Calculated properties

- C15 V2Ta, neutral missing Ta atom (Va_Ta), Ta-rich: r²SCAN unrelaxed formation energy 5.99 eV
- Mn3Cr2V4 [P-3m1]: r²SCAN states at the Fermi level per eV per atom of its element (V 3d) 0.50, states at the Fermi level per eV per atom of its element (Cr 3d) 0.25, states at the Fermi level per eV per atom of its element (Mn 3d) 0.23
- Al2CuNi3Hf2(11-20) [P3m1], 8.2 Å film: HSE computed band gap 0.00 eV
- FrBaSbS4 [P21/m]: HSE computed least direct gap 3.10 eV, computed band gap with spin-orbit coupling 3.09 eV, computed least direct gap with spin-orbit coupling 3.09 eV
- SrSe2O5 [P-1], at 600 K: r²SCAN frequency below which heat is carried in 100 nm grains (50%) 37 cm-1, frequency below which heat is carried in 100 nm grains (90%) 165 cm-1
- Sr2LiNH2 [Pnma], mobile holes (h⁺): r2SCAN + spin-orbit coupling (remark: The holes are so heavy that they may hop rather than move in bands, which the calculation assumes) highest power factor over relaxation time (300 K) 24 ×10¹⁰ W/(m K² s), highest power factor over relaxation time (600 K) 20 ×10¹⁰ W/(m K² s), highest power factor over relaxation time (900 K) 16 ×10¹⁰ W/(m K² s)
- Ag2TeO3 [P21/c]: r²SCAN computed least direct gap 2.20 eV, computed band gap with spin-orbit coupling 2.01 eV
- Al9Ni2La [P6/mmm]: r²SCAN mean Bader charge (La) 1.30 e, mean Bader charge (Ni) -4.77 e, mean Bader charge (Al) 0.92 e
- Sn4Au2PdCo(010) [C2/m], 10.3 Å film: GGA-PBEsol surface energy 1.07 J/m2
- NiNb3Si3 [C2/m]: r2SCAN, for the best-conducting or the mean polarisation (remark: above a zero of ε1 at 1.47 eV that is too damped to count) energy of the lowest plasmon for the best-conducting or the mean polarisation 20.56 eV
- cattiite (Mg3(PO4)2·22H2O): r2SCAN+rVV10 shifted to the HSE06 gap onset of direct absorption at 1 per μm 7.71 eV, computed onset above band gap 0.89 eV, onset of direct absorption at 10 per μm 8.45 eV, direct absorption at 589 nm 0.00 per μm, efficiency of an ideal solar cell 0.5 μm thick by direct absorption 0.0 %
- MoZrN2 [Pnma]: r²SCAN (remark: metallic, and in good metals electrons carry most of the heat) bulk over shear modulus 1.82, longitudinal sound speed 7.90 km/s, transverse sound speed 4.45 km/s, mean sound speed 4.95 km/s, Debye temperature 662 K, minimum lattice thermal conductivity 1.9 W/(m K)
- BaB2S4 [P21/c], at 600 K: r²SCAN lattice thermal conductivity within one 100 nm grain (a) 0.75 W/(m K), lattice thermal conductivity within one 100 nm grain (b) 1.3 W/(m K), lattice thermal conductivity within one 100 nm grain (c) 1.4 W/(m K)
- CuNd2BaO5 [P4/mbm]: r²SCAN (remark: 4f moments left out; the magnetic order is undecided) largest atomic moment 0.61 μB, magnetisation 0.09 T, lead of parallel spins over the best other order 0.0 meV per magnetic atom
- Ga8Pd3Y3(001) [Immm]: r²SCAN work function 3.85 eV
- ZnPt6Mn [P4/mmm]: r²SCAN sizes of spin moments (with spin-orbit coupling, Mn) 4.03 μB, net spin moment (with spin-orbit coupling) 4.29 μB per formula unit
- CrPdSe3 [P-31m]: HSE06+D3 volume 18.6 Å³/atom
- OsCoV2 [P4/mmm]: r²SCAN net magnetic moment 0.00 μB/atom
- cubic ZnS (100)/cubic CsPbBr3 (100) interface: r2SCAN+rVV10 work of separation 0.650 J/m², shortest distance across 2.44 Å, interface dipole 0.453 eV
- anticotunnite Li2O: HSE06+BSE binding energy of the lowest direct exciton 0.924 eV, energy of the lowest bright exciton 6.617 eV, refractive index at 589 nm with excitons 1.795; vs measured: Li2O (Fm-3m): refractive index 1.644 (at 589 nm, handbook value)
- PtTi2B3 [P-3m1]: r²SCAN net magnetic moment 0.00 μB/atom
- amorphous silicon-nitrogen-oxygen (36.4 at.% Si, 18.2 at.% N and 45.5 at.% O), F interstitial defect (F_i): HSE (remark: this method missed its lab check in oxides; a learned potential made the glass; HSE06 spreads holes too much in silica; only 3 of 6 sites gave a value) standard deviation over sites of the vertical level above valence band (charge 0 to -1) 0.63 eV
- amorphous S0.73Sb0.27: r2SCAN+rVV10 (remark: a learned potential made the glass) density 3.46 g/cm³
- fcc Pt (110)/monoclinic Ga2O3 (100) interface: r2SCAN+rVV10 with HSE06 band edges (remark: this method failed a lab check: a barrier's change between two metals on one substrate) electron barrier 0.772 eV, hole barrier 3.40 eV; vs measured: Pt on Ga2O3 (β): Schottky barrier for electrons 1.2 eV (single crystal, n-type, unintentionally doped)
- Bi3AuNi [C2/m]: r²SCAN resistivity times mean free path along worst axis 29.0 ×10⁻¹⁶ Ω m²
- InScY [I4mm]: r²SCAN resistivity times mean free path along worst axis 187 ×10⁻¹⁶ Ω m²
- ReGe2 [C2/m]: DFT-LDA shear modulus 107 GPa, Young's modulus 269 GPa
- Al3AgZr2 [R-3m]: r²SCAN log moment slope with log volume 0.99, hydrostatic bulk modulus 121 GPa
- Rh2GaO6 [P42/mnm]: r²SCAN formation energy -1.17 eV/atom
- MgZrO3 [Pnma]: r²SCAN nearest neighbours (Mg–O) 2.03 Å, nearest neighbours (Zr–O) 2.08 Å
- Mo0.72Ni0.28 glass: r²SCAN (remark: a learned potential made the glass; not converged) thermopower at 300 K 1.8 μV/K
- junction between In0.8125Al0.1875As0.5P0.5 and InP grown on InP(110): HSE06 + spin-orbit coupling electron barrier from the first layer into the second -0.034 eV, hole barrier from the first layer into the second 0.172 eV, computed first layer's gap 1.246 eV, computed second layer's gap 1.384 eV